Values from experiment

Cu (Fm-3m): Activation energy for lattice diffusion of dilute Cd impurity atoms in Cu, 725-950 degC, per mole of Cd (Arrhenius energy of the tracer diffusivity, positive; not a heat of solution) | measured | value 45700 cal/mol
Mg2SiO4 (Pnma, powder, 975 K): Enthalpy of the transition from olivine (forsterite, Pnma) to spinel (ringwoodite, Fd-3m) at 1 atm and about 1000 K, per mole of Mg2SiO4; positive means the spinel is higher in enthalpy (uncertainty 890 cal/mol) | measured | value 8790 cal/mol
Li (Im-3m): Heat absorbed when the low-temperature close-packed (martensitic) phase of Li reverts completely to bcc at ambient pressure, H(bcc) - H(close-packed); positive means the close-packed phase lies lower. Approximate, as it rests on an assumed transformed fraction. The source calls the phase hcp; later work finds faulted 9R stacking | measured | value 14 cal/mol
NiO (R-3m): Maximum enthalpy of mixing of rock-salt NiO-MnO solid solutions, at about 50% Mn on the Ni sites, per mole of (Ni,Mn)O relative to NiO and MnO, at 900-1200 C (positive means endothermic; uncertainty 150 cal/mol) | measured | value 850 cal/mol
UO2 (Fm-3m, polycrystal): Activation energy for the diffusion of impurity nitrogen through the UO2 lattice, from the kinetics of nitrogen release from pellets at high temperature | measured | value 33400 cal/mol
La (P63/mmc, polycrystal, 1141.15 K): Enthalpy of the fcc to bcc transition of La at 868 degC (1141 K) and ambient pressure, H(bcc) minus H(fcc); positive means heat is absorbed on forming bcc. The reference is fcc La, not the dhcp ground state | measured | value 753 cal/mol